Calculated properties

r²SCAN run on zinc monoselenide in R3m finished: largest squared electromechanical coupling factor for thickness-shear vibration = 0.0 %, largest effective transverse piezoelectric coefficient of a clamped film = 0.03 C m⁻², largest energy harvesting figure of merit e_31,f²/ε = 0.01 GPa
r2SCAN shifted to the HSE06 gap run on silver fluoride (Ag2F5) in P-1 finished: calculated optical absorption onset relative to E_g = 0.06 eV, E_onset (direct absorption, α = 10/μm) = 1.96 eV, direct optical absorption coefficient α at λ = 589 nm = 24 per μm, theoretical maximum power conversion efficiency of a 0.5 μm thick solar cell from direct absorption = 24.3 %
r²SCAN run on LaPt4Pd intermetallic in F-43m finished: electron-phonon coupling strength λ = 0.284, mean free path of electrons at room temperature = 7.412 nm
r2SCAN with spin–orbit coupling run on barium niobium oxide (BaNb4O11) in P6_322, positive charge carriers (holes) finished: thermoelectric power at room temperature and a carrier density of 1e+18 cm⁻³ = 680 uV/K, thermoelectric power at room temperature and a carrier density of 1e+19 cm⁻³ = 484 uV/K, thermoelectric power at room temperature and a carrier density of 1e+20 cm⁻³ = 302 uV/K, thermoelectric power at room temperature and a carrier density of 1e+21 cm⁻³ = 162 uV/K
r²SCAN run on GdCu in Pm-3m finished: plasma frequency = 4.70 eV, v_F,rms = 5.94 ×10⁵ m/s, ρ_0λ product = 13.5 ×10⁻¹⁶ Ω m²
r2SCAN+rVV10 run on Ba3Mg2Bi2Sb2 in C2/m finished: plasma frequency = 0.76 eV, v_F,rms = 2.79 ×10⁵ m/s, ρ_0λ product = 258 ×10⁻¹⁶ Ω m², smallest principal plasma frequency = 0.25 eV, largest intraband plasma frequency = 0.99 eV, resistivity × MFP along the best axis = 157 ×10⁻¹⁶ Ω m²
r2SCAN+rVV10 run on sodium indium selenide (Na5InSe4) in P2_1/m finished: energy above the ground-state hull = 0.0 meV atom⁻¹, atomization energy per atom = 3.09 eV per atom, calculated density = 3.53 g cm⁻³
r²SCAN run on ZrTiC in Pmmn finished: a = 3.231 angstrom, unit-cell parameter b = 4.255 angstrom, cell length c = 6.692 angstrom, calculated density = 5.453 g cm⁻³, nearest-neighbor distance averaged over all atoms = 2.174 angstrom
GGA-PBEsol run on barium indium telluride (Ba2InTe4) in P2_1/m, +3% biaxial strain in the (001) plane, other dimensions held finished: calculated electronic band gap = 0.00 eV
HSE06 with spin–orbit coupling run on ZnSr2SbP in P2_1/m finished: thermopower S (undoped, T = 600 K) = 380 uV/K, thermopower S (undoped, T = 900 K) = 264 uV/K
AM05 run on Ag2SnSbSe4 in P2/m finished: DOS near E_F (about ±0.2 eV) = 0.225 states/eV per atom
HSE run on PmCu3S3 in R-3 (remark: 4f levels left out) finished: calculated electronic band gap = 1.89 eV
r²SCAN run on Ca2PtAu2 intermetallic in C2/m finished: Pt–Au nearest-neighbor distance = 2.69 angstrom, Ca–Au nearest-neighbor distance = 2.97 angstrom, Ca–Pt nearest-neighbor distance = 2.98 angstrom
r²SCAN run on TiRhIr intermetallic in P6_3/mmc finished: DOS at E_F with SOC = 0.46 per eV per atom, cohesive energy per atom with spin-orbit coupling (SOC) = 6.21 eV per atom
r²SCAN run on Sr2CuMnO3S in P4/nmm finished: per-atom electron population of the occupied S(3p) states = 5.2, centre of gravity of the occupied S 3p states with respect to the Fermi energy = -3.91 eV
r²SCAN run on CsNa2Cl3·2H2O in C2/c (remark: without LO-TO splitting) finished: highest optical phonon frequency at Γ = 3572 1/cm
HSE run on titanium silicide (Ti3Si) in Pm-3n, Nb atom occupying a Ti lattice site, 1 in 24 (remark: doubtful: the cells may differ in a second way, such as a distortion that only some of them made, so their differences needn't come from the stated change) finished: substitution energy = -0.25 eV
RPBE run on orthoferrite SmFeO3 in Pnma finished: formation energy per atom = -2.23 eV per atom; vs experimental value: formation enthalpy -2.834 eV/atom (compiled experimental thermochemistry)
r²SCAN run on Sc3Ru2Rh intermetallic in P4/mmm finished: mean Bader effective charge Q_B of Sc = 1.51 e, mean Bader effective charge Q_B of Ru = -1.52 e, mean Bader effective charge Q_B of Rh = -1.47 e
r2SCAN shifted to the HSE06 gap run on EuSc3(BO3)4 in C2/c finished: calculated optical absorption onset relative to E_g = 0.00 eV, E_onset (direct absorption, α = 10/μm) = 2.56 eV, direct optical absorption coefficient α at λ = 589 nm = 0.00 per μm, theoretical maximum power conversion efficiency of a 0.5 μm thick solar cell from direct absorption = 12.0 %
r²SCAN run on FeNi5Ga2 intermetallic in I4/mmm finished: V/N = 11.4 Å3/atom
r²SCAN run on Ba2AuZn3Sn4 intermetallic in P-4m2 finished: Zn–Sn nearest-neighbor distance = 2.68 angstrom, Au–Sn nearest-neighbor distance = 2.79 angstrom, Ba–Au nearest-neighbor distance = 3.62 angstrom
r2SCAN+rVV10 run on ZrSe2/GaSe vdW heterojunction finished: binding energy between the layers = 13.04 meV/Å^2, interlayer separation = 3.474 angstrom, dipole-induced potential step at the interface = 0.117 eV
r2SCAN+U run on Pu3Tl2TeO12 in P-1 finished: mean Bader effective charge Q_B of Tl = 0.80 e, mean Bader effective charge Q_B of Pu = 2.66 e, mean Bader effective charge Q_B of Te = 3.44 e, mean Bader effective charge Q_B of O = -1.09 e
HSE run on 2H-tungsten(IV) selenide, vacancy–vacancy defect pair (Vac_Se–Vac_W) (remark: v_Se–v_W(-3) may not be converged; shallow levels aren't counted) finished: lowest stable charge state = -3 e
r²SCAN run on C15 Cr2Ta finished: ε_2^inter(3 eV) = 20, ε_2^inter(5 eV) = 11
r2SCAN+rVV10 run on GdFrPo2 in R-3m, Mössbauer signal from 155Gd nuclei finished: Gd isomer shift relative to the SmPd3 source = 0.54 mm/s, eQV_zz(Gd) = 0.31 mm/s, V_zz(Gd) = 0.70 ×10²¹ V/m², asymmetry parameter of the electric field gradient at Gd = 0.11
r²SCAN run on ThCoGa intermetallic in P-62m, (11-21)-oriented surface, top layer 2 Co, then 2 Th finished: vacuum work function = 3.28 eV
r²SCAN run on YPt2Ag intermetallic in P4/mmm finished: absorption cross section per particle volume (C_abs/V) for a small sphere immersed in water, 400 to 700 nm = 12 μm²/μm³, absorption cross section per particle volume (C_abs/V) for a small sphere immersed in water, 700 to 1350 nm = 2.7 μm²/μm³
HSE run on CdI2-type cobaltous bromide finished: calculated electronic band gap = 3.54 eV; vs experimental value: CoBr2 (P-3m1): band gap 3.0 eV (film, 1 layer, scanning tunnelling spectroscopy)
r²SCAN run on Sc6SbSe5 in C2/m finished: per-atom electron population of the occupied Sc(3d) states = 1.9, centre of gravity of the occupied Sc 3d states with respect to the Fermi energy = -3.18 eV, per-atom electron population of the occupied Sb(5s) states = 1.6, centre of gravity of the occupied Sb 5s states with respect to the Fermi energy = -10.36 eV, per-atom electron population of the occupied Sb(5p) states = 4.1, centre of gravity of the occupied Sb 5p states with respect to the Fermi energy = -3.16 eV
r²SCAN run on type-II clathrate Na3Si17 finished: reflectivity (450 nm) = 39 %, reflectivity (550 nm) = 31 %, reflectivity (633 nm) = 24 %, reflectivity (650 nm) = 22 %